Computed values

Formula	Space group	Case	Functional	Result	experimental value
Sb2O2BrCl	P-1	-	HSE06	calculated bandgap energy 3.49 eV	-
double perovskite Ba2InSbO6	-	-	HSE06	calculated bandgap energy 2.62 eV	-
BaSrFe2O6	No. 186	-	r²SCAN	calculated smallest direct gap 0.78 eV	-
3C-silicon carbide	-	-1% uniaxial strain parallel to [110]	PBE+D3(BJ)	volume 10.2 Å³/atom	unstrained SiC (F-43m): volume = 10.35 Å³/atom (diffraction)
NaCl-type barium sulfide	-	(111)-plane biaxial strain: -0.75%	revPBE	mh* (harmonic average over directions) 0.600 m_0; strain energy 0.841 meV atom⁻¹; mean in-plane normal stress in the tension-positive convention -0.526 GPa	-
body-centered cubic lithium	-	(001)-plane biaxial strain: +0.8%	LDA	(ρλ)_ab 8.945 10⁻¹⁶ Ω m²; c-axis resistivity scaling figure of merit (ρ0λ) 8.966 10⁻¹⁶ Ω m²; strain energy -0.087 meV atom⁻¹; mean in-plane normal stress in the tension-positive convention -0.020 GPa	-
BaOsO5	No. 155	(01-12) surface	r2SCAN+rVV10	specific surface energy 0.33 J m-2	-
InGa2Al2Sb5	No. 44	-	HSE06@PBE	calculated minimum direct band gap 0.742 eV	-
Zn2SeTe	P-4m2	+2% uniaxial strain along [001]	PBE0	calculated minimum direct band gap 2.345 eV	unstrained ZnSe0.5Te0.5 (alloy, F-43m): band gap = 2.12 eV
KBr2Cl	No. 11	-	r²SCAN	optical permittivity ε_opt 4.09; lowest optical phonon frequency ω_opt(Γ) 32 cm⁻¹; wavenumber of the highest vibrational mode at the Brillouin zone center with TO–LO splitting 247 cm⁻¹	-
rubidium germanium iodide	No. 161	-	r2SCAN+rVV10	theoretical density 4.38 g/cc; formation energy ΔEcp relative to the most competing phases 27 meV atom⁻¹; cohesive energy (E_coh) 2.71 eV per atom	-
Rb2TaCl4F2	No. 12	-	r2SCAN+rVV10	current spin polarization along the optimal direction 0.0 %; largest altermagnetic splitting between spin-up and spin-down bands 0.00 eV; average altermagnetic spin splitting 0.000 eV	-
CHONS	P-1	-	r2SCAN+D4	net spin moment 0.00 μB/atom	-
HfMoN2	No. 187	-	r²SCAN	frequency of the lowest Γ-point optical mode (negative values denote imaginary frequencies) 149.4 cm⁻¹	-
layered alpha-lithium aluminate	-	-	PBEsol	bulk modulus 148 GPa	-
CaIn2Sn2	No. 65	-	r²SCAN	formation energy ΔEcp relative to the most competing phases 67 meV atom⁻¹; density of states at the Fermi energy 0.39 per eV per atom	-